r2SCAN run on Ni5ZnSb [P4/mmm, #123] finished: net moment = 0.00 μB per atom
LDA+U+SOC run on NdTe3 [Cmcm, #63] finished: net moment = 0.73 μB per atom
r2SCAN run on LiSmGe2 [Pnma, #62] finished: states at the Fermi level = 0.31 per eV per atom
r2SCAN run on Cu2TiO4 [P-1, #2] finished: largest atomic moment = 0.60 μB, magnetisation = 0.00 T, lead of parallel spins over the best other order = -51 meV per magnetic atom
HSE06 run on NiAs-type MgTe [P63/mmc], As substituting for Te, 1 in 24 finished: theoretical widest gap near the Fermi level = 1.453 eV, theoretical gap between filled and empty levels = 0.000 eV [experiment: undoped MgTe (phase not stated): band gap = 3.49 eV]
anisotropic Eliashberg theory in PBEsol run on Ti3AlC4 [Pm-3m, #221] finished: superconducting temperature by anisotropic Eliashberg theory = 0.7 K
r2SCAN+rVV10 run on (01-18) ordered GaTe0.5Se0.5 surface [R3m, #160] (remark: may be polar) finished: surface energy = 0.50 J/m²
revPBE+D3 run on TiMn2 [P63/mmc] finished: volume = 12.2 Å³ per atom [experiment: volume = 13.27 Å³/atom (diffraction)]
r2SCAN with HSE06 band edges run on wolframite-type ScTaO4, Ti(Ta) defect (remark: further charges may be stable) finished: emission width at 300 K (electron capture at charge 0) = 0.70 eV
r2SCAN+rVV10 run on Y3ZrSb4 [Cmmm, #65] finished: unscreened plasma energy of free electrons = 3.49 eV, least unscreened plasma energy over polarisations = 3.37 eV, lowest plasmon = 15.45 eV, sunlight absorbed by an opaque piece = 59 %, daylight through a 10 nm film = 31 %, width of hyperbolic range = 0.00 eV
HSEsol run on BaSbTe3 [P212121, #19] finished: energy of formation = -0.90 eV per atom
r2SCAN run on ZnNbF6 [P312, #149] finished: lattice constant a = 4.958 Å, lattice constant c = 4.797 Å, density = 4.427 g/cm³, mean distance to the nearest neighbour = 1.990 Å, shortest distance from Nb to its first shell of neighbours = 1.985 Å, longest distance from Nb to its first shell of neighbours = 1.985 Å
r2SCAN run on Ti6Co2Rh [Immm, #71] finished: mean Bader basin volume (Ti) = 12.2 Å³, mean Bader basin volume (Co) = 18.0 Å³, mean Bader basin volume (Rh) = 26.4 Å³
r2SCAN run on Ag2ZnP2O7 [P42/mnm, #136] (remark: has imaginary modes) finished: most imaginary phonon frequency = -96 cm-1, highest phonon frequency = 1209 cm-1
r2SCAN run on Na4SnO3 [Cc, #9] finished: elastic constant (C11) = 77.8 GPa, elastic constant (C12) = 25.1 GPa, elastic constant (C13) = 24.8 GPa, elastic constant (C22) = 51.5 GPa, elastic constant (C23) = 26.0 GPa, elastic constant (C33) = 83.2 GPa
r2SCAN run on MoZn2Al [P4/mmm] finished: reflectance (450 nm) = 40 %, reflectance (550 nm) = 39 %, reflectance (633 nm) = 42 %, reflectance (650 nm) = 42 %